According to r2SCAN+rVV10, C15 CaAl<sub>2</sub> has an elastic constant C33 of 125 GPa, an elastic constant C44 of 45.5 GPa and an elastic constant C66 of 45.5 GPa. At the PBE+U level, MnV2O4 [Fd-3m] shows an elastic constant C33 of 212 GPa, an elastic constant C44 of 72.3 GPa and an elastic constant C66 of 42.8 GPa. According to DFT (PBEsol), Sr<sub>2</sub>RhAuN [P4/mmm, tetragonal] has an elastic constant C33 of 311.5 GPa, an elastic constant C44 of 25.83 GPa, a Drude plasma energy (mean over directions) of 4.810 eV, a Drude plasma energy (in the basal plane) of 3.198 eV, a Drude plasma energy (along c) of 6.996 eV and a resistivity times mean free path, ρλ (mean over directions) of 15.08 10⁻¹⁶ Ω m². According to HSE12s, InGaNBi [P3m1] has an elastic constant C33 of 53.33 GPa, an elastic constant C44 of 2.81 GPa and a Poisson's ratio (Hill average) of 0.327. According to hybrid DFT (HSE06), Ba<sub>2</sub>Pt<sub>3</sub> [P-3m1, trigonal] has an elastic constant C33 of 28.17 GPa, an elastic constant C44 of 1.93 GPa, a highest zone-centre vibration of the computed cell of 161.3 cm⁻¹ and a Poisson's ratio (Hill average) of 0.294. In the lab, Li2B4O7 (I41cd) shows a C33 of 56.8 GPa (tetragonal (4mm), single crystal), a C44 of 57.3 GPa (tetragonal) and a C66 of 46.4 GPa (tetragonal). According to revPBE+D3, Li2B4O7 [I41cd] has an elastic constant C33 of 46.5 GPa, an elastic constant C44 of 53.4 GPa and an elastic constant C66 of 48.0 GPa. At the hybrid DFT (HSE06) level, CaLiGa<sub>3</sub> [I-4m2, tetragonal] shows an elastic constant C33 of 86.49 GPa, an elastic constant C44 of 30.80 GPa, a Poisson's ratio (Hill average) of 0.239, a longitudinal speed of sound in a polycrystal of 4.609 km/s, a transverse speed of sound in a polycrystal of 2.700 km/s and an elastic Debye temperature of 329.9 K. At the DFT (PBEsol) level, TiZrWN<sub>3</sub> [P-6, hexagonal] shows an elastic constant C33 of 771.3 GPa, an elastic constant C44 of 178.8 GPa, a Drude plasma energy (mean over directions) of 3.357 eV, a Drude plasma energy (in the basal plane) of 3.539 eV, a Drude plasma energy (along c) of 2.959 eV and a resistivity times mean free path, ρλ (mean over directions) of 14.49 10⁻¹⁶ Ω m². According to DFT (PBEsol), Ti<sub>4</sub>PbSiN<sub>2</sub> [P-6m2, hexagonal] has an elastic constant C33 of 272.0 GPa, an elastic constant C44 of 99.00 GPa, a Poisson's ratio (Hill average) of 0.284, a longitudinal speed of sound in a polycrystal of 6.182 km/s, a transverse speed of sound in a polycrystal of 3.396 km/s and an elastic Debye temperature of 474.2 K. At the DFT (PBEsol) level, Ta<sub>2</sub>CSb [P6<sub>3</sub>/mmc, hexagonal] shows an elastic constant C33 of 316.1 GPa, an elastic constant C44 of 118.4 GPa, a Poisson's ratio (Hill average) of 0.305, a longitudinal speed of sound in a polycrystal of 4.834 km/s, a transverse speed of sound in a polycrystal of 2.562 km/s and an elastic Debye temperature of 342.4 K. According to optB86b-vdW, cubic barium stannate [Pm-3m, cubic] has an elastic constant C33 of 275 GPa, an elastic constant C44 of 95.4 GPa and an elastic constant C66 of 95.4 GPa. At the DFT (PBEsol) level, Rh<sub>2</sub>Al<sub>3</sub> [P-3m1, trigonal] shows an elastic constant C33 of 290.8 GPa, an elastic constant C44 of 45.32 GPa, a Poisson's ratio (Hill average) of 0.339, a longitudinal speed of sound in a polycrystal of 6.152 km/s, a transverse speed of sound in a polycrystal of 3.035 km/s and an elastic Debye temperature of 409.6 K. According to DFT (PBEsol), K2Mg2PAs [P4mm] has an elastic constant C33 of 44.67 GPa, an elastic constant C44 of 14.71 GPa, a Poisson's ratio (Hill average) of 0.227, a longitudinal speed of sound in a polycrystal of 4.779 km/s, a transverse speed of sound in a polycrystal of 2.840 km/s and an elastic Debye temperature of 318.2 K. Experimentally, EuS (Fm-3m) has a C44 of 27 GPa (ultrasonic velocity). At the DFT (r2SCAN) level, rock salt europium sulfide [Fm-3m, cubic] shows an elastic constant C33 of 144 GPa, an elastic constant C44 of 30.1 GPa and an elastic constant C66 of 30.1 GPa. According to vdW-DF-cx, lillianite (Pb<sub>3</sub>Bi<sub>2</sub>S<sub>6</sub>) has an elastic constant C33 of 96.7 GPa, an elastic constant C44 of 7.3 GPa and an elastic constant C66 of 41.3 GPa. According to DFT (PBEsol), KSrP [R-3m, rhombohedral] has an elastic constant C33 of 50.71 GPa, an elastic constant C44 of 16.35 GPa, a Poisson's ratio (Hill average) of 0.283, a longitudinal speed of sound in a polycrystal of 4.223 km/s, a transverse speed of sound in a polycrystal of 2.324 km/s and an elastic Debye temperature of 239.5 K. According to DFT (PBEsol), Co<sub>2</sub>In<sub>2</sub>SnSb [R3m, rhombohedral] has an elastic constant C33 of 152.4 GPa, an elastic constant C44 of 47.34 GPa, a Poisson's ratio (Hill average) of 0.331, a longitudinal speed of sound in a polycrystal of 4.243 km/s, a transverse speed of sound in a polycrystal of 2.135 km/s and an elastic Debye temperature of 266.9 K. As measured, LuPO4 (I41/amd) has a C33 of 382 GPa (Brillouin scattering), a C44 of 84.6 GPa (Brillouin scattering) and a C66 of 21.7 GPa (Brillouin scattering). According to RPBE, zircon-type LuPO4 [I41/amd] has an elastic constant C33 of 342 GPa, an elastic constant C44 of 70.0 GPa and an elastic constant C66 of 22.6 GPa. At the DFT (PBEsol) level, ScPtNiGa [P-6m2, hexagonal] shows an elastic constant C33 of 228.8 GPa, an elastic constant C44 of 47.78 GPa, a Poisson's ratio (Hill average) of 0.359, a longitudinal speed of sound in a polycrystal of 4.621 km/s, a transverse speed of sound in a polycrystal of 2.170 km/s and an elastic Debye temperature of 291.8 K. At the DFT (PBEsol) level, RuPt<sub>2</sub>AgAl<sub>2</sub> [P-4m2, tetragonal] shows an elastic constant C33 of 188.0 GPa, an elastic constant C44 of 35.77 GPa, a Drude plasma energy (mean over directions) of 3.063 eV, a Drude plasma energy (in the basal plane) of 3.450 eV, a Drude plasma energy (along c) of 2.084 eV and a resistivity times mean free path, ρλ (mean over directions) of 18.42 10⁻¹⁶ Ω m². When TlInSe2 (I4/mcm) is measured, the C33 is 83.54 GPa (single crystal, ultrasonic pulse-echo overlap), the C44 is 11.88 GPa (single crystal, ultrasonic pulse-echo overlap) and the C66 is 11.24 GPa (single crystal, ultrasonic pulse-echo overlap). At the vdW-DF2 level, tetragonal thallium indium diselenide [I4/mcm, tetragonal] shows an elastic constant C33 of 60.7 GPa, an elastic constant C44 of 7.1 GPa and an elastic constant C66 of 8.3 GPa. At the DFT (PBEsol) level, Mg4LaAl3 [P4/mmm] shows an elastic constant C33 of 83.80 GPa, an elastic constant C44 of 34.18 GPa, a Poisson's ratio (Hill average) of 0.259, a longitudinal speed of sound in a polycrystal of 5.600 km/s, a transverse speed of sound in a polycrystal of 3.195 km/s and an elastic Debye temperature of 368.4 K. According to r2SCAN+D3, zirconium silicon sulfide [P4/nmm, tetragonal] has an elastic constant C33 of 221 GPa, an elastic constant C44 of 94.5 GPa and an elastic constant C66 of 137 GPa. According to DFT (r2SCAN), AlB2-type ScB2 [P6/mmm] has an elastic constant C33 of 397 GPa, an elastic constant C44 of 189 GPa and an elastic constant C66 of 234 GPa. According to DFT (r2SCAN), VRhPd<sub>6</sub> [P4/mmm, tetragonal] has an elastic constant C33 of 245.9 GPa, an elastic constant C44 of 106.5 GPa, a highest zone-centre vibration of the computed cell of 244.5 cm⁻¹, a Poisson's ratio (Hill average) of 0.325, a longitudinal speed of sound in a polycrystal of 5.088 km/s and a transverse speed of sound in a polycrystal of 2.591 km/s. Experiment gives AgBr (Fm-3m) a C44 of 7.2 GPa (300 K). At the DFT (PBEsol) level, B1 silver bromide shows an elastic constant C33 of 77.8 GPa, an elastic constant C44 of 6.9 GPa and an elastic constant C66 of 6.9 GPa. According to DFT (r2SCAN), VNi<sub>7</sub> [P-6m2, hexagonal] has an elastic constant C33 of 417.9 GPa, an elastic constant C44 of 66.16 GPa, a Poisson's ratio (Hill average) of 0.335, a longitudinal speed of sound in a polycrystal of 6.235 km/s, a transverse speed of sound in a polycrystal of 3.103 km/s and an elastic Debye temperature of 471.6 K. At the DFT (PBEsol) level, tetragonal SrPdCuGe2 [I-4m2, no. 119] shows an elastic constant C33 of 132.0 GPa, an elastic constant C44 of 35.53 GPa, a Drude plasma energy (mean over directions) of 5.457 eV, a Drude plasma energy (in the basal plane) of 5.103 eV, a Drude plasma energy (along c) of 6.103 eV and a resistivity times mean free path, ρλ (mean over directions) of 11.88 10⁻¹⁶ Ω m². Measurements on IrSn4 (P3121) find a Debye temperature of 255 K (single crystal, calorimetric, low-temperature specific heat). At the DFT (r2SCAN) level, alpha-IrSn<sub>4</sub> shows an elastic constant C33 of 174.9 GPa, an elastic constant C44 of 54.40 GPa, a Poisson's ratio (Hill average) of 0.273, a longitudinal speed of sound in a polycrystal of 4.033 km/s, a transverse speed of sound in a polycrystal of 2.255 km/s and an elastic Debye temperature of 261.5 K. At the r2SCAN+D3 level, L12 ScAl3 [Pm-3m] shows an elastic constant C33 of 205 GPa, an elastic constant C44 of 86.6 GPa and an elastic constant C66 of 86.6 GPa. According to DFT (PBEsol), Ir<sub>5</sub>Pd [P4/mmm, tetragonal] has an elastic constant C33 of 524.8 GPa, an elastic constant C44 of 216.9 GPa, a Poisson's ratio (Hill average) of 0.264, a longitudinal speed of sound in a polycrystal of 5.376 km/s, a transverse speed of sound in a polycrystal of 3.045 km/s and an elastic Debye temperature of 416.9 K. In the lab, ZnF2 (P42/mnm) shows a C33 of 192.2 GPa, a C44 of 39.5 GPa and a C66 of 80.7 GPa. According to HSEsol, rutile zinc fluoride [P4<sub>2</sub>/mnm, tetragonal] has an elastic constant C33 of 215 GPa, an elastic constant C44 of 39.5 GPa and an elastic constant C66 of 89.2 GPa.